Ba$_{4}$CoO$_{12}$Os$_{2}$ (R$\bar{3}$m, #166)
functional: HSE06 hybrid DFT
calculated smallest direct gap: 0.74 eV

AsBSe$_{3}$ (C2/m, #12)
functional: HSE06 hybrid DFT
calculated smallest direct gap: 1.15 eV

MgO$_{2}$Zn (P3m1, #156)
functional: GW (G₀W₀@r2SCAN)
calculated smallest direct gap: 4.30 eV
Z$_{VBM}$: 0.77
quasiparticle weight at the conduction band minimum: 0.84
calculated E$_{g}$ (with SOC): 4.27 eV
calculated E$_{g}$^dir (with SOC): 4.27 eV
experiment: Mg0.5Zn0.5O (alloy): band gap 4.5 eV (film, metastable solid solution); MgO2Zn (alloy, P63mc): band gap 4.5 eV (film)

CdCr$_{2}$S$_{3}$Se (Imm2, #44)
functional: r2SCAN meta-GGA
calculated smallest direct gap: 1.25 eV

B$_{4}$BaF$_{2}$O$_{6}$ (Cc, #9)
functional: r2SCAN meta-GGA
calculated smallest direct gap: 5.97 eV

AgPbCl3 (Cm)
functional: r2SCAN+rVV10
calculated smallest direct gap: 3.20 eV
calculated E$_{g}$ (with SOC): 2.32 eV

H$_{6}$MgRb$_{2}$Sr (Fm$\bar{3}$m, #225)
functional: HSE06 hybrid DFT
calculated smallest direct gap: 4.28 eV
calculated E$_{g}$ (with SOC): 3.94 eV

Na$_{2}$Ni(SO$_{4}$)$_{2}$·4H$_{2}$O (P2$_{1}$/c, #14)
functional: HSE06 hybrid DFT
calculated smallest direct gap: 6.09 eV

CsKO$_{3}$Pb (Cmcm, #63)
functional: HSE06 hybrid DFT
calculated smallest direct gap: 2.71 eV
calculated E$_{g}$ (with SOC): 2.71 eV
calculated E$_{g}$^dir (with SOC): 2.71 eV

wurtz-stannite CdGeLi$_{2}$S$_{4}$, on the r2SCAN structure
functional: QSGW with the vertex
calculated smallest direct gap: 4.28 eV
experiment: band gap 3.15 eV

HInLi$_{2}$O$_{8}$P$_{2}$ (P2$_{1}$, #4)
functional: HSE06 hybrid DFT
calculated smallest direct gap: 6.17 eV
calculated E$_{g}$ (with SOC): 6.14 eV

BaBi2O4 (C2/m)
functional: GW (G₀W₀@r2SCAN)
calculated smallest direct gap: 4.21 eV
Z$_{VBM}$: 0.76
quasiparticle weight at the conduction band minimum: 0.81
calculated E$_{g}$ (with SOC): 4.02 eV
calculated E$_{g}$^dir (with SOC): 4.05 eV

Zn2Ge5N8 (Pmn21)
functional: HSE06 hybrid DFT
calculated smallest direct gap: 2.96 eV
calculated E$_{g}$ (with SOC): 2.95 eV

Ca$_{2}$CrO$_{6}$Sb (P2$_{1}$/m, #11)
functional: HSE06 hybrid DFT
calculated smallest direct gap: 3.54 eV
calculated E$_{g}$ (with SOC): 3.42 eV

C$_{20}$H$_{14}$N$_{4}$O$_{4}$ (P$\bar{1}$, #2)
functional: HSE06 hybrid DFT
calculated smallest direct gap: 2.41 eV
calculated E$_{g}$ (with SOC): 2.23 eV

Ba6BiSb2P (P21/c)
functional: HSE06 hybrid DFT
calculated smallest direct gap: 1.20 eV
calculated E$_{g}$ (with SOC): 0.92 eV
calculated E$_{g}$^dir (with SOC): 0.98 eV

Nd$_{2}$S$_{5}$Sn (Pbam, #55)
functional: HSE06 hybrid DFT
remark: 4f levels left out
calculated smallest direct gap: 0.72 eV

Rb$_{3}$Sm$_{2}$Te$_{6}$Y (C2/m, #12)
functional: HSE06 hybrid DFT
remark: 4f levels left out
calculated smallest direct gap: 2.55 eV

Br$_{14}$K$_{6}$Mn$_{3}$ (P3, #143)
functional: HSE06 hybrid DFT
calculated smallest direct gap: 0.70 eV

BaCaZnO3 (Cmcm)
functional: HSE06 hybrid DFT
calculated smallest direct gap: 4.36 eV
calculated E$_{g}$ (with SOC): 4.36 eV

F$_{5}$FrPb (Imma, #74)
functional: HSE06 hybrid DFT
calculated smallest direct gap: 4.63 eV
calculated E$_{g}$ (with SOC): 4.34 eV
calculated E$_{g}$^dir (with SOC): 4.34 eV

C$_{24}$H$_{30}$Ho$_{2}$O$_{18}$P$_{6}$ (P$\bar{1}$, #2)
functional: r2SCAN+rVV10
remark: 4f levels left out
calculated smallest direct gap: 4.23 eV

zinc uranate (ZnUO$_{4}$) (Cmmm, #65)
functional: r2SCAN meta-GGA
calculated smallest direct gap: 2.13 eV

lanthanum oxyhydride (LaHO) (P4/nmm, #129)
functional: HSE06 hybrid DFT
calculated smallest direct gap: 3.69 eV
calculated E$_{g}$ (with SOC): 3.41 eV

KMgP (P4/nmm, #129)
functional: HSE06 hybrid DFT
calculated smallest direct gap: 2.54 eV
theoretical density: 2.09 g/cm³
energy above the lowest-energy combination of other phases: -164 meV atom⁻¹

MnO$_{8}$Pd$_{3}$ (R$\bar{3}$m, #166)
functional: HSE06 hybrid DFT
calculated smallest direct gap: 3.12 eV

Al$_{10}$Cs$_{2}$Ge$_{9}$HfO$_{40}$Tl$_{8}$ (P1, #1)
functional: HSE06 hybrid DFT
calculated smallest direct gap: 4.78 eV
theoretical density: 4.49 g/cm³
energy above the lowest-energy combination of other phases: 23 meV atom⁻¹

Li$_{2}$IBr·2H$_{2}$O (Pmm2, #25)
functional: r2SCAN+rVV10
calculated smallest direct gap: 4.45 eV
calculated E$_{g}$ (with SOC): 4.25 eV

K2AgCeBr6 (P21/c)
functional: r2SCAN+U
calculated smallest direct gap: 2.10 eV

hafnium monosulfide (HfS) (I4$_{1}$md, #109)
functional: HSE06 hybrid DFT
calculated smallest direct gap: 0.44 eV
calculated E$_{g}$ (with SOC): 0.15 eV
calculated E$_{g}$^dir (with SOC): 0.19 eV

CaS$_{4}$Tb$_{2}$ (I$\bar{4}$2d, #122)
functional: HSE06 hybrid DFT
remark: 4f levels left out
calculated smallest direct gap: 3.06 eV

BaLi$_{2}$S$_{7}$U$_{2}$ (I4/mmm, #139)
functional: r2SCAN meta-GGA
calculated smallest direct gap: 1.23 eV
calculated E$_{g}$ (with SOC): 0.89 eV